DFT results

| crystal | symmetry | system | theory | remark | result | lab value |
|---|---|---|---|---|---|---|
| Al1 Au5 Zn2 | Pbam | - | DFT (r2SCAN) | - | energy above hull 18 meV/atom; cohesive energy 3.19 eV/atom; states at Fermi level 0.24 per eV per atom; unenhanced Sommerfeld coefficient 4.64 mJ/(mol K²); density 14.6 g/cm³; formation energy with spin-orbit coupling -0.239 eV/atom | - |
| Hf3 Ni1 S6 | R-3 | - | DFT (r2SCAN) | - | energy above hull 77 meV/atom; cohesive energy 5.69 eV/atom; states at Fermi level 0.29 per eV per atom; unenhanced Sommerfeld coefficient 6.9 mJ/(mol K²); density 6.78 g/cm³; formation energy with spin-orbit coupling -1.544 eV/atom | - |
| O4 Pr4 Se3 | Amm2 | - | DFT (r2SCAN) | - | isochoric heat capacity (50 K) 70 J/(mol K); isochoric heat capacity (100 K) 143 J/(mol K); isochoric heat capacity (200 K) 214 J/(mol K); isochoric heat capacity (298 K) 242 J/(mol K); isochoric heat capacity (600 K) 265 J/(mol K); isochoric heat capacity (1000 K) 271 J/(mol K) | - |
| B2 C14 Ca1 | Fmm2 | - | r²SCAN, harmonic, at constant volume | - | harmonic heat capacity at 298 K by r2SCAN 165 J/(mol K) | - |
| Cr1 S3 Sm1 | Pnma | - | DFT (r2SCAN) | - | vibrational entropy (50 K) 10.0 J/(mol K); vibrational entropy (100 K) 37.5 J/(mol K); vibrational entropy (200 K) 94.0 J/(mol K); vibrational entropy (298 K) 136.5 J/(mol K); vibrational entropy (600 K) 219.0 J/(mol K); vibrational entropy (1000 K) 282.0 J/(mol K) | - |
| In1 Ir1 Nb1 Rh1 | I-4m2 | - | DFT (r2SCAN) | - | energy above hull 66 meV/atom; cohesive energy 5.84 eV/atom; states at Fermi level 0.35 per eV per atom; unenhanced Sommerfeld coefficient 3.28 mJ/(mol K²); density 12.93 g/cm³; formation energy with spin-orbit coupling -0.489 eV/atom | - |
| beryllium oxide (BeO) | P42/mnm | - | DFT (r2SCAN) | - | entropy at 298.15 K 14.470 J/(mol K) | BeO (P63mc): standard entropy = 14 J/(mol K) (298.15 K, evaluated compilation) |
| amorphous Si oxynitride with 52% N | - | - | r²SCAN+rVV10 | a learned potential made the glass | vibrational entropy at 300 K 1.36 k_B per atom; zero-point energy 109 meV/atom | - |
| Co2 Ni3 Pt5 | C2/m | (001) in-plane biaxial strain of -0.8% | PBEsol+DMFT | - | electronic heat capacity coefficient γ 106.2 mJ/(mol K²) | - |
| As4 Fe1 Ir1 | P2/m | - | DFT (r2SCAN) | - | energy above hull 68 meV/atom; cohesive energy 4.18 eV/atom; states at Fermi level 0.15 per eV per atom; unenhanced Sommerfeld coefficient 2.10 mJ/(mol K²); density 9.24 g/cm³; formation energy with spin-orbit coupling -0.293 eV/atom | - |
| NdNi2Al3 | P6/mmm | - | DFT (r2SCAN) | - | isochoric heat capacity (50 K) 33.0 J/(mol K); isochoric heat capacity (100 K) 81.0 J/(mol K); isochoric heat capacity (200 K) 123.0 J/(mol K); isochoric heat capacity (298 K) 136.2 J/(mol K); isochoric heat capacity (600 K) 146.4 J/(mol K); isochoric heat capacity (1000 K) 148.2 J/(mol K) | - |
| Ba2Zn4Ga | P21/m | - | DFT (r2SCAN) | - | energy above hull 62 meV/atom; cohesive energy 2.09 eV/atom; states at Fermi level 0.60 per eV per atom; unenhanced Sommerfeld coefficient 9.87 mJ/(mol K²); density 5.62 g/cm³ | - |
| Cr1 Hf1 Ta1 | Imma | - | DFT (r2SCAN) | - | energy above hull 65 meV/atom; cohesive energy 5.87 eV/atom; states at Fermi level 1.09 per eV per atom; unenhanced Sommerfeld coefficient 7.68 mJ/(mol K²); density 12.75 g/cm³; formation energy with spin-orbit coupling 0.055 eV/atom | - |
| Ba1 Pd4 Zn8 | I4/mmm | - | DFT (r2SCAN) | - | energy above hull 91 meV/atom; cohesive energy 2.71 eV/atom; states at Fermi level 0.39 per eV per atom; unenhanced Sommerfeld coefficient 12.1 mJ/(mol K²); density 8.31 g/cm³ | - |
| Co1 W1 (10-10) surface | R-3m | 4.6-Å-thick slab | PBEsol+DMFT | - | electronic heat capacity coefficient γ 10.420 mJ/(mol K²) | - |
| Fe1 La1 Ni2 | P63/mmc | - | DFT (r2SCAN) | - | energy above hull 43 meV/atom; cohesive energy 4.64 eV/atom; states at Fermi level 0.73 per eV per atom; unenhanced Sommerfeld coefficient 6.92 mJ/(mol K²); density 7.25 g/cm³ | - |
| Ni14RuCu | Amm2 | - | DFT (r2SCAN) | - | energy above hull 63 meV/atom; cohesive energy 4.65 eV/atom; states at Fermi level 1.15 per eV per atom; unenhanced Sommerfeld coefficient 43.2 mJ/(mol K²); density 9.43 g/cm³ | - |
| Hf2VTe6 | C2/m | - | PBEsol+DMFT | - | electronic heat capacity coefficient γ 53.811 mJ/(mol K²) | - |
| In1 Pd2 Rh1 Sn2 Y3 | Amm2 | - | DFT (r2SCAN) | - | energy above hull 1 meV/atom; cohesive energy 4.84 eV/atom; states at Fermi level 0.47 per eV per atom; unenhanced Sommerfeld coefficient 9.99 mJ/(mol K²); density 8.04 g/cm³; formation energy with spin-orbit coupling -0.955 eV/atom | - |
| YMg14Zr | P-6m2 | - | DFT (r2SCAN) | - | energy above hull 65 meV/atom; cohesive energy 2.07 eV/atom; states at Fermi level 0.58 per eV per atom; unenhanced Sommerfeld coefficient 21.9 mJ/(mol K²); density 2.31 g/cm³ | - |
| Ag4 Al5 La2 | Immm | - | DFT (r2SCAN) | - | energy above hull 74 meV/atom; cohesive energy 3.73 eV/atom; states at Fermi level 0.27 per eV per atom; unenhanced Sommerfeld coefficient 6.9 mJ/(mol K²); density 6.01 g/cm³ | - |
| Ca3 O7 V2 | I4/mmm | - | PBEsol+DMFT | - | electronic heat capacity coefficient γ 16.84 mJ/(mol K²) | - |
| In1 Pd4 Sc3 | R-3m | - | DFT (r2SCAN) | - | energy above hull 2 meV/atom; cohesive energy 4.75 eV/atom; states at Fermi level 0.50 per eV per atom; unenhanced Sommerfeld coefficient 9.36 mJ/(mol K²); density 7.94 g/cm³ | - |
| Al3 Au2 Hf3 Rh1 | P-62m | - | PBEsol+DMFT | - | electronic heat capacity coefficient γ 8.919 mJ/(mol K²) | - |